DFT results

crystal	symmetry	system	theory	remark	result	experiment
AgCu4Sc5	P4/mmm	-	r2SCAN meta-GGA	-	unscreened Drude plasma frequency ħω_p 5.04 eV; minimum unscreened plasma energy over polarizations 4.71 eV; energy of the lowest plasmon mode 12.56 eV; plasmonic quality factor −ε1/ε2 at 633 nm 0.45; solar energy absorption of an opaque layer 40 %; light transmittance τv of a 10 nm layer 53 %	-
C10H24Cu2N4O8	P-1	at 1 GPa	PBEsol+DMFT	not the ground state	maximum dynamically screened moment of a d shell in the paramagnetic state 0.819 μ_B; maximum equal-time d-shell moment 0.920 μ_B	-
C5H5AlBr3N	P21/c	-	r2SCAN+rVV10	-	Al quadrupolar coupling constant CQ (absolute value) 1.27 MHz; highest zero-field quadrupole resonance frequency of the Al nuclei 0.349 MHz	-
Al2Ga2Mg7	P-1	-	r2SCAN meta-GGA	-	CIELAB lightness L* 91; CIELAB red-green coordinate a* 0.00; CIE b* -1; chroma (C*ab) 1	-
Sn3PO4F3	R3	-	r2SCAN meta-GGA	-	NLO coefficient d_powder 1.00 pm/V; max. d_SHG (all polarizations parallel) 1.46 pm/V; Miller coefficient 0.074 pm/V	-
Ir2SmGe2	P4/nmm	neutral v(Ge), site 2b at 0.75 0.25 0.5, Ge-rich	r2SCAN meta-GGA	-	unrelaxed defect formation energy 2.02 eV; change in total magnetic moment excluding 4f moments 0.0 μ_B	-
GaIrFe2	P4/mmm	-	r2SCAN meta-GGA	-	atomic volume 13 A^3/atom	-
Al2GaP3	Cc	neutral v(Al), site 4a at 0.5 0.08 0.5, Al-rich	r2SCAN meta-GGA	-	unrelaxed defect formation energy 5.42 eV; change in total magnetic moment 3 μ_B	-
hexagonal Ga2S3	P61	Mg on Ga's site, site 6a at 0.01 0.33 0	r2SCAN with HSE06 band edges	-	E_ZPL (electron capture, initial charge 0) 2.09 eV; lattice reorganization energy λ (e⁻ capture, initial q = 0) 0.58 eV; average phonon energy ⟨ħω⟩ for electron trapping at a defect of charge 0 32 meV; lower limit on the Huang–Rhys factor for electron capture by a center of charge 0 18.4; classical barrier for electron capture by multiphonon emission at a center of charge 0 0.98 eV; luminescence peak if a centre of charge 0 captures an electron radiatively 1.51 eV	-
Ir2Y5O12	C2/m	-	r2SCAN meta-GGA	-	phonon free energy at 50 K 62 meV/atom; phonon free energy at 100 K 61 meV/atom; phonon free energy at 200 K 52 meV/atom; phonon free energy at 298 K 35 meV/atom; phonon free energy at 600 K -54 meV/atom; phonon free energy at 1000 K -227 meV/atom	-
Al5Bi3O12	Ia-3d	Pb(Bi), in the growth that favours it most	r2SCAN with HSE06 band edges	-	E_form at the VBM (q = -1) 2.15 eV	-
Au3Sb2	R-3m	-	r2SCAN meta-GGA	-	modulus of rigidity 23.1 GPa; Young's modulus 64.3 GPa; negative ratio of transverse to axial strain 0.39; density 12.3 g/cc; bulk modulus 97.5 GPa; universal elastic anisotropy (AU) 9.4	-
NaInNpS4	Imma	-	r2SCAN+rVV10	-	atomic volume 25 A^3/atom	-
AuLa6Ge2	Immm	-	r2SCAN meta-GGA	-	partial DOS of La 5d states at EF per eV and La atom 1.05; partial DOS of La 4f states at EF per eV and La atom 0.092; partial DOS of Au 5d states at EF per eV and Au atom 0.16; partial DOS of Ge 4s states at EF per eV and Ge atom 0.020; partial DOS of Ge 4p states at EF per eV and Ge atom 0.21	-
NbCuK2S4	Fddd	on the r2SCAN+rVV10 structure	HLE17	-	theoretical bandgap 2.2 eV	-
tetragonal MnO2(110) on top of cubic GaSb(110)	-	-	r2SCAN+rVV10	-	work of separation W_sep 1.63 J m-2; shortest film–substrate distance 1.87 Å; dipole potential step across the interface 2.46 eV	-
Na2UPuBr8	P2/m	-	r2SCAN+U	-	mean Na Bader volume 10.1 Å^3; mean U Bader volume 23.2 Å^3; mean Pu Bader volume 21.8 Å^3; mean Br Bader volume 43.1 Å^3	-
LiInUBr6	P-31c	-	r2SCAN+U	-	mean Bader effective charge QB of Li 0.92 e; mean Bader effective charge QB of In 0.80 e; mean Bader effective charge QB of U 2.26 e; mean Bader effective charge QB of Br -0.66 e	-
NiGaF6	R-3	-	r2SCAN+U	-	modulus of rigidity 47.9 GPa; Young's modulus 107 GPa; negative ratio of transverse to axial strain 0.11; density 4.42 g/cc; bulk modulus 40.5 GPa; universal elastic anisotropy (AU) 2.5	-
PaAg3Cl8	C222	-	r2SCAN+rVV10	-	occupied Cl 3p band center relative to the valence band maximum -2.91 eV	-
KH3P2O6	P21/c	-	r2SCAN meta-GGA	-	atomic volume 13 A^3/atom	volume 12.59 Å³/atom (100 K, diffraction)
AgLa2CsSe4	Cmcm	-	r2SCAN+rVV10	-	energy above the hull (EAH) 0.0 meV/atom; crystal binding energy relative to isolated atoms 4.73 eV/atom; density 5.57 g/cc	-
AuMg2Sc	P4mm	-	r2SCAN meta-GGA	-	total DOS at the Fermi energy calculated with SOC 0.41 per eV per atom	-
Al2Pt3Ca	P6/mmm	-	r2SCAN meta-GGA	-	average DOS within approximately ±0.4 eV of the Fermi level 0.280 states/eV per atom; maximum phonon frequency at Γ (simulation cell) 397.0 1/cm	-